Simulation summary

Calculations on lanthanum gallium garnet [Ia-3d] with r2SCANh yield a volume of 12.6 Å^3/atom.

With r2SCAN-L, we obtain for Nb3Al2Mo4 [P-3m1] a volume of 16.4 Å^3/atom.

With r2SCAN meta-GGA, we obtain for K2RaIrO4 [I-4m2] a volume of 18.2 Å^3/atom.

With r2SCAN meta-GGA, we obtain for Co2MnSn [Fm-3m] a volume of 13.2 Å^3/atom. Experimentally, it has a volume of 13.57 Å³/atom (diffraction).

With BLYP, we obtain for YAlF6 [Fm-3m] (+3% biaxial strain in the (001) plane) a volume of 17.3 Å^3/atom.

Calculations on Cs3CePu2S6 [C2/m] with r2SCAN+rVV10 yield a volume of 30.6 Å^3/atom.

Calculations on CuAl6 [I4/mmm] with EAM (force field) yield a volume of 15.0 Å^3/atom.

Calculations on RaMgSbH [P3m1] with PET-MAD-S 1.6 (machine-learned potential) yield a volume of 28.0 Å^3/atom.

With r2SCAN meta-GGA, we obtain for NaN3 [R-3m] a volume of 14.3 Å^3/atom.

With HSEsol, we obtain for LaCoGa2Bi [P4/mmm] a volume of 21.8 Å^3/atom.

Calculations on Al2InGaN4 [Amm2] with PET-MAD-S 1.6+D3(BJ) (machine-learned potential) yield a volume of 11.8 Å^3/atom.

With r2SCAN meta-GGA, we obtain for Ti6Ga2H [P-3m1] a volume of 14.5 Å^3/atom.

With r2SCAN meta-GGA, we obtain for Zr2V3Al [P63/mmc] a volume of 17.5 Å^3/atom.

Calculations on Pd4SnBi [F-43m] with r2SCAN+SOC yield a volume of 18.5 Å^3/atom.

Calculations on HfTa2Te6 [P-31m] with r2SCAN+D4 yield a volume of 28.7 Å^3/atom.

With r2SCAN+U, we obtain for manganese(II) arsenate [P2_1/c] a volume of 13.2 Å^3/atom. Experiment gives Mn3(AsO4)2 (P21/c) a volume of 13.09 Å³/atom (296 K, diffraction).

With HSE06 hybrid DFT, we obtain for Ga11O15N [P1] a volume of 10.3 Å^3/atom.

With TM, we obtain for Sc3AlO [Cmmm] a volume of 16.9 Å^3/atom.

Calculations on Na4LaY3Te8 [R-3m] with r2SCAN+rVV10 yield a volume of 31.9 Å^3/atom.

Calculations on 8H-zinc sulfide [P6_3mc] with PET-OMAD-S (machine-learned potential) yield a volume of 19.2 Å^3/atom. As measured, it has a volume of 19.71 Å³/atom (8-layer polytype, diffraction).

Calculations on NiAuSn [I4/mmm] (+1.5% uniaxial strain along [100]) with HSE06 hybrid DFT yield a volume of 17.3 Å^3/atom.

Calculations on ScAuO2 [P6_3/mmc] (-0.5% biaxial strain in the (0001) plane) with DFT (PBEsol) yield a volume of 13.5 Å^3/atom.

Calculations on ScGeSe3 [R-3] with r2SCAN meta-GGA yield a volume of 26.0 Å^3/atom.

With vdW-DF2, we obtain for L12 PdCu3 (-1% uniaxial strain along [111]) a volume of 14.2 Å^3/atom. Measurements on unstrained PdCu3 (Pm-3m) find a volume of 12.56 Å³/atom (diffraction).